{"formula": "Fr2CuF5", "sg": "P4/mmm", "xc": "mBEEF", "volume [Å³/atom]": 23.4}
{"formula": "La5RhZn2", "sg": "Pbam", "xc": "DFT (r2SCAN)", "volume [Å³/atom]": 29.5}
{"formula": "C8H8ClIO", "sg": "P21/c", "xc": "r2SCAN+rVV10", "volume [Å³/atom]": 11.3}
{"formula": "Zr6In4C3H2", "sg": "P3m1", "xc": "DFT (r2SCAN)", "volume [Å³/atom]": 17.0}
{"formula": "SrRhGa", "sg": "P4/nmm", "xc": "r2SCAN+SOC", "volume [Å³/atom]": 23.9}
{"formula": "PdCuC", "sg": "P1", "xc": "DFT (r2SCAN)", "volume [Å³/atom]": 12.0}
{"formula": "rock-salt CsF", "xc": "PET-MAD (a learned potential that was trained on r2SCAN), at its own relaxed structure and not DFT's", "volume [Å³/atom]": 27.2, "observed": "volume 27.11 Å³/atom (diffraction)"}
{"formula": "Ta15SnGeC14", "sg": "P-3m1", "xc": "DFT (r2SCAN)", "volume [Å³/atom]": 12.1}
{"formula": "K2HfCl6", "sg": "P21/c", "xc": "r2SCAN+rVV10", "volume [Å³/atom]": 27.3}
{"formula": "Mg2YPd4Al", "sg": "R-3m", "xc": "PET-OMAD-S (machine-learned potential)", "volume [Å³/atom]": 16.6}
{"formula": "PSF3", "sg": "Pmn21", "case": "at 6 GPa", "xc": "rev-vdW-DF2", "volume [Å³/atom]": 14.2}
{"formula": "chalcopyrite BeSnP2", "xc": "r2SCAN+rVV10", "volume [Å³/atom]": 19.7}